DFT results

Calculations on Fm-3m KCl(100) on I41/amd CaCrO4(110) with r2SCAN+rVV10 yield an interface separation energy of 0.279 J/m², a minimum atom–atom distance between film and substrate of 2.57 Å and an interface dipole potential step ΔV of -0.730 eV.
With r²SCAN, we obtain for Ga2ZnBa2 (No. 12) a CIE L* of 75, a CIELAB red-green coordinate a* of -1, a CIELAB b* of -4 and a C* (CIELAB color) of 4.
Calculations on ZnRuTiHf (No. 139) with PBEsol yield a D(E) averaged from about 0.2 eV below to about 0.2 eV above E_F of 0.397 states/eV per atom, a Hill shear modulus of 73.38 GPa, a Young's modulus (Voigt–Reuss–Hill average) of 191.2 GPa, a c11 of 283.0 GPa, a c12 of 109.5 GPa and a c13 of 124.2 GPa.
With r2SCAN+U, we obtain for α-iron oxyhydroxide (temp. 600 K) a cubic force at classical thermal amplitudes (% of harmonic) of 26.
With r²SCAN, we obtain for Rh3HfGe2 (No. 194) (remark: metallic, and in good metals electrons carry most of the heat) a bulk-to-shear modulus ratio of 2.72, a speed of longitudinal sound waves of 5.17 km/s, a transverse elastic wave velocity v_t of 2.57 km/s, an average sound speed v_avg of 2.88 km/s, a Debye temperature (Θ_D) of 347 K and a minimal lattice thermal conductivity (k_min) of 0.94 W/(m K).
With r²SCAN, we obtain for Sn3Rh2La2 (No. 12) a plasma frequency of 3.47 eV, a √⟨v_F²⟩ of 4.13 ×10⁵ m/s, a λ × ρ_0 of 18.2 ×10⁻¹⁶ Ω m², a lowest plasma frequency ω_p of 2.89 eV, a largest principal plasma frequency of 4.19 eV and an electrical resistivity times electron mean free path (ρ·λ) for transport along the best axis of 13.1 ×10⁻¹⁶ Ω m².
With PBEsol, we obtain for a neutral Br self-interstitial (Br_i) in Li5NBr2 (No. 71) (40-atom supercell) a total spin magnetic moment of the cell of 1 Bohr magnetons and a highest spin moment of any atom of 0.424 Bohr magnetons.
Calculations on an As dopant on a Cr site (AsCr) in A15 trichromium silicide (1-in-24 replacement) with PBEsol yield a substitutional energy of 2.2 eV.
Calculations on Ga4SnS7 (No. 7) with HSE06 yield a theoretical lowest direct band-gap energy E_dir of 3.485 eV. Experimentally, it has a band gap of 3.1 eV.
With r2SCAN+rVV10, we obtain for PuPbAg2Cl8 (No. 2) a formation energy per atom of -1.4 eV/atom.
Calculations on Ca2N2F (No. 15) with HSE06 with spin–orbit coupling yield an intrinsic Seebeck coefficient along the direction of highest electrical conductivity at room temperature of 1 uV/K, an intrinsic Seebeck coefficient along the direction of highest electrical conductivity at 600 K of 2 uV/K, an intrinsic Seebeck coefficient along the direction of highest electrical conductivity at 900 K of 3 uV/K, a Seebeck coefficient S of the undoped material at room temperature along the axis of second-highest conductivity of -1 uV/K, a Seebeck coefficient S of the undoped material at 600 K along the axis of second-highest conductivity of 0 uV/K and a Seebeck coefficient S of the undoped material at 900 K along the axis of second-highest conductivity of 0 uV/K.
With r²SCAN, we obtain for CuBa2O4 (No. 139) a 1D u_rms(Ba) at 0 K of 0.035 Å, a 1D u_rms(Cu) at 0 K of 0.037 Å and a 1D u_rms(O) at 0 K of 0.063 Å.
With PET-OMat-S (machine-learned potential), we obtain for GaNiCoHf (No. 44) a volume per atom of 14 Å³/atom.
Calculations on Cu2HgSnTe2S2 (Fmm2) with r2SCAN with spin–orbit coupling (remark: The undoped crystal's own electrons and holes change the coefficient by 10 μV/K or more up to 10²⁰ per cm³ at 300 K, up to 10²⁰ at 600 K and up to 10²¹ at 900 K, and the second set's often at heavier doping and lower temperature too. Those values, of which some even have their sign reversed, hang on the overlap, and on giving electrons and holes the same relaxation time. r2SCAN can close a real gap. HSE06 gives these bands a gap of 0.23 eV) yield an intrinsic a-axis conductivity per unit relaxation time (σ_a/τ) at room temperature of 6.3 ×10¹⁸ per Ω m s, an intrinsic a-axis conductivity per unit relaxation time (σ_a/τ) at T = 600 K of 7.9 ×10¹⁸ per Ω m s, an intrinsic a-axis conductivity per unit relaxation time (σ_a/τ) at T = 900 K of 11 ×10¹⁸ per Ω m s, an intrinsic b-axis conductivity per unit relaxation time (σ_b/τ) at room temperature of 7.4 ×10¹⁸ per Ω m s, an intrinsic b-axis conductivity per unit relaxation time (σ_b/τ) at T = 600 K of 10 ×10¹⁸ per Ω m s and an intrinsic b-axis conductivity per unit relaxation time (σ_b/τ) at T = 900 K of 15 ×10¹⁸ per Ω m s.
With PBEsol, we obtain for a Ge dopant on a Ni site (GeNi) (site 2 of 3) in Ni3Co3Fe4Mn2 (No. 6) (1-in-12 replacement) (remark: doubtful) an a of 4.912 Å, a unit cell dimension b of 2.456 Å, a c-axis length of 10.77 Å, an average of the 12 shortest interatomic distances from the doping site of 2.509 Å and a volume change per atom of 0.420 %.
With r2SCAN+rVV10, we obtain for SbH (antimony monohydride) (No. 12) a H quadrupolar coupling constant C_Q (absolute value) of 0.222 MHz and a max. NQR freq. (H) of 0.167 MHz.